orthorhombic Sr3Ca4Sn3N2 (strontium calcium tin nitride) [Cmmm, No. 65] was studied in r2SCAN, where its energy above the convex hull equals 11 meV per atom, its cohesive energy equals 3.64 eV atom⁻¹, its D(E_F) equals 0.11 per eV per atom, its band value of the electronic specific heat coefficient equals 3.2 mJ/(mol K²), its ρ_calc equals 4.27 g cm⁻³ and its ΔH_f (incl. SOC) equals -0.882 eV atom⁻¹.
Within r2SCAN, tetragonal Mg-In-Ga compound Mg5InGa [P4/mmm, No. 123] is found to have an energy above the convex hull of 49 meV per atom, a cohesive energy of 2.05 eV atom⁻¹, a D(E_F) of 0.30 per eV per atom, a band value of the electronic specific heat coefficient of 4.97 mJ/(mol K²) and a ρ_calc of 3.24 g cm⁻³.
Within r2SCAN, hexagonal Sr-Ca-Ga-Sn compound SrCaGa2Sn2 [P6_3/mmc, No. 194] is found to have an energy above the convex hull of 0.0 meV per atom, a cohesive energy of 3.32 eV atom⁻¹, a D(E_F) of 0.09 per eV per atom, a band value of the electronic specific heat coefficient of 1.32 mJ/(mol K²), a ρ_calc of 5.19 g cm⁻³ and a ΔH_f (incl. SOC) of -0.639 eV atom⁻¹.
Within r2SCAN, Hf5ZrZn4 [P4/mmm] is found to have an energy above the convex hull of 56 meV per atom, a cohesive energy of 4.52 eV atom⁻¹, a D(E_F) of 0.47 per eV per atom, a band value of the electronic specific heat coefficient of 11.2 mJ/(mol K²), a ρ_calc of 11.02 g cm⁻³ and a ΔH_f (incl. SOC) of -0.185 eV atom⁻¹.
Within r2SCAN, Mn2Ni9Ge [P4/mmm] is found to have an energy above the convex hull of 6 meV per atom, a cohesive energy of 4.56 eV atom⁻¹, a D(E_F) of 0.51 per eV per atom, a band value of the electronic specific heat coefficient of 14.4 mJ/(mol K²) and a ρ_calc of 8.83 g cm⁻³.
Within r2SCAN, orthorhombic Ta-Nb-Ru compound TaNb5Ru6 [Immm, No. 71] is found to have an energy above the convex hull of 0.0 meV per atom, a cohesive energy of 6.83 eV atom⁻¹, a D(E_F) of 0.62 per eV per atom, a band value of the electronic specific heat coefficient of 17.6 mJ/(mol K²), a ρ_calc of 10.98 g cm⁻³ and a ΔH_f (incl. SOC) of -0.337 eV atom⁻¹.
Within r2SCAN, orthorhombic Ta-Cr-Ga compound TaCrGa [Imma, No. 74] is found to have an energy above the convex hull of 77 meV per atom, a cohesive energy of 4.92 eV atom⁻¹, a D(E_F) of 0.59 per eV per atom, a band value of the electronic specific heat coefficient of 4.14 mJ/(mol K²), a ρ_calc of 11.28 g cm⁻³ and a ΔH_f (incl. SOC) of -0.162 eV atom⁻¹.
Within r2SCAN, cubic Y-Sc-Ir-Pd compound YScIrPd [F-43m, No. 216] is found to have an energy above the convex hull of 79 meV per atom, a cohesive energy of 5.78 eV atom⁻¹, a D(E_F) of 0.46 per eV per atom, a band value of the electronic specific heat coefficient of 4.36 mJ/(mol K²), a ρ_calc of 9.51 g cm⁻³ and a ΔH_f (incl. SOC) of -0.928 eV atom⁻¹.
Within r2SCAN, NbMn4Ir [F-43m] is found to have an energy above the convex hull of 181 meV per atom, a cohesive energy of 4.50 eV atom⁻¹, a D(E_F) of 0.57 per eV per atom, a band value of the electronic specific heat coefficient of 8.04 mJ/(mol K²), a ρ_calc of 10.14 g cm⁻³ and a ΔH_f (incl. SOC) of -0.092 eV atom⁻¹.
Within r2SCAN, rhombohedral Ba-La-Pt compound BaLa2Pt9 [R-3m, No. 166] is found to have an energy above the convex hull of 25 meV per atom, a cohesive energy of 6.00 eV atom⁻¹, a D(E_F) of 0.69 per eV per atom, a band value of the electronic specific heat coefficient of 19.4 mJ/(mol K²), a ρ_calc of 15.28 g cm⁻³ and a ΔH_f (incl. SOC) of -0.879 eV atom⁻¹.
tetragonal V-Co-Ga compound VCo5Ga4 [P4/mmm, No. 123] was studied in r2SCAN, where its energy above the convex hull equals 43 meV per atom, its cohesive energy equals 4.16 eV atom⁻¹, its D(E_F) equals 0.46 per eV per atom, its band value of the electronic specific heat coefficient equals 10.8 mJ/(mol K²) and its ρ_calc equals 8.81 g cm⁻³.
Within r2SCAN, tetragonal La-Ag-Zn-Al compound La2AgZn3Al4 [P-4m2, No. 115] is found to have an energy above the convex hull of 23 meV per atom, a cohesive energy of 3.41 eV atom⁻¹, a D(E_F) of 0.34 per eV per atom, a band value of the electronic specific heat coefficient of 8.1 mJ/(mol K²) and a ρ_calc of 5.65 g cm⁻³.
Within r2SCAN, ZrAgSi [P-6m2] is found to have an energy above the convex hull of 314 meV per atom, a cohesive energy of 4.75 eV atom⁻¹, a D(E_F) of 0.54 per eV per atom, a band value of the electronic specific heat coefficient of 3.81 mJ/(mol K²) and a ρ_calc of 7.18 g cm⁻³.
cubic Sr-La-Ag-Zn compound SrLaAgZn [F-43m, No. 216] was studied in r2SCAN, where its energy above the convex hull equals 72 meV per atom, its cohesive energy equals 2.75 eV atom⁻¹, its D(E_F) equals 0.74 per eV per atom, its band value of the electronic specific heat coefficient equals 6.92 mJ/(mol K²) and its ρ_calc equals 5.94 g cm⁻³.
orthorhombic Ce [Cmcm, No. 63] was studied in r2SCAN, where its energy above the convex hull equals 26 meV per atom, its cohesive energy equals 3.95 eV atom⁻¹, its D(E_F) equals 2.09 per eV per atom, its band value of the electronic specific heat coefficient equals 4.92 mJ/(mol K²) and its ρ_calc equals 9.17 g cm⁻³. Experiment gives Ce (Fm-3m) a cohesive energy of 419 kJ/mol (sublimation enthalpy at 298 K) and a Sommerfeld coefficient of 12.8 mJ/(mol K²). Experiment gives Ce (fcc, Fm-3m) a density of 6.773 g/cm³.
Na2UHf2Se6 [C2/m] was studied in r²SCAN+rVV10, where its energy above the convex hull equals 39 meV per atom, its cohesive energy equals 4.95 eV atom⁻¹, its D(E_F) equals 0.34 per eV per atom, its band value of the electronic specific heat coefficient equals 8.8 mJ/(mol K²), its ρ_calc equals 6.72 g cm⁻³ and its ΔH_f (incl. SOC) equals -1.499 eV atom⁻¹.
tetragonal Sr2Pt4GaSi3 (strontium platinum gallium silicide) [P-4m2, No. 115] was studied in r2SCAN, where its energy above the convex hull equals 20 meV per atom, its cohesive energy equals 5.28 eV atom⁻¹, its D(E_F) equals 0.50 per eV per atom, its band value of the electronic specific heat coefficient equals 11.8 mJ/(mol K²), its ρ_calc equals 9.89 g cm⁻³ and its ΔH_f (incl. SOC) equals -0.951 eV atom⁻¹.
hexagonal Nb-Co-Zn compound Nb2CoZn3 [P6_3/mmc, No. 194] was studied in r2SCAN, where its energy above the convex hull equals 58 meV per atom, its cohesive energy equals 3.82 eV atom⁻¹, its D(E_F) equals 0.64 per eV per atom, its band value of the electronic specific heat coefficient equals 9.06 mJ/(mol K²) and its ρ_calc equals 8.52 g cm⁻³.
orthorhombic Mn-Ru-Ir compound MnRu5Ir6 [Cmmm, No. 65] was studied in r2SCAN, where its energy above the convex hull equals 39 meV per atom, its cohesive energy equals 6.54 eV atom⁻¹, its D(E_F) equals 0.88 per eV per atom, its band value of the electronic specific heat coefficient equals 24.8 mJ/(mol K²), its ρ_calc equals 17.1 g cm⁻³ and its ΔH_f (incl. SOC) equals -0.088 eV atom⁻¹.
Within r2SCAN, La5Fe3Al2 [I213] is found to have an energy above the convex hull of 214 meV per atom, a cohesive energy of 4.07 eV atom⁻¹, a D(E_F) of 0.78 per eV per atom, a band value of the electronic specific heat coefficient of 18.3 mJ/(mol K²) and a ρ_calc of 6.13 g cm⁻³.
NbAu3 [P4/mmm] was studied in r2SCAN, where its energy above the convex hull equals 3 meV per atom, its cohesive energy equals 4.30 eV atom⁻¹, its D(E_F) equals 0.53 per eV per atom, its band value of the electronic specific heat coefficient equals 5.04 mJ/(mol K²), its ρ_calc equals 16.23 g cm⁻³ and its ΔH_f (incl. SOC) equals -0.138 eV atom⁻¹.
Within r2SCAN, orthorhombic CaBi3O7 (calcium bismuth oxide) [Pnma, No. 62] is found to have an energy above the convex hull of 112 meV per atom, a cohesive energy of 4.04 eV atom⁻¹, a D(E_F) of 0.26 per eV per atom, a band value of the electronic specific heat coefficient of 6.8 mJ/(mol K²), a ρ_calc of 7.60 g cm⁻³ and a ΔH_f (incl. SOC) of -1.293 eV atom⁻¹.
Within r²SCAN+U, tetragonal Sr4CaFe5O15 (strontium calcium iron oxide) [P4/m, No. 83] is found to have an energy above the convex hull of 10 meV per atom, a D(E_F) of 0.10 per eV per atom, a band value of the electronic specific heat coefficient of 5.8 mJ/(mol K²) and a ρ_calc of 5.35 g cm⁻³.
Within r2SCAN, rhombohedral Fe-Ni compound Fe2Ni3 [R-3m, No. 166] is found to have an energy above the convex hull of 105 meV per atom, a cohesive energy of 4.67 eV atom⁻¹, a D(E_F) of 0.82 per eV per atom, a band value of the electronic specific heat coefficient of 9.65 mJ/(mol K²) and a ρ_calc of 8.63 g cm⁻³.